Calculated properties

WNiB (Pnma), pH: 7; a Pourbaix diagram (r2SCAN, with tabulated energies of ions and oxides); Pourbaix decomposition energy at pH 7 and 0 V 0.91 eV atom⁻¹; fraction of non-O, non-H atoms dissolved or released as gas at pH 7 and 0 V 67 %; volume of oxygen-bearing solid decomposition products relative to the original volume at 0 V and pH 7 0.0
Mn2Rh3Al (#65), pH: 7; a Pourbaix diagram (r2SCAN, with tabulated energies of ions and oxides); Pourbaix decomposition energy at pH 7 and 0 V 0.69 eV atom⁻¹; fraction of non-O, non-H atoms dissolved or released as gas at pH 7 and 0 V 33 %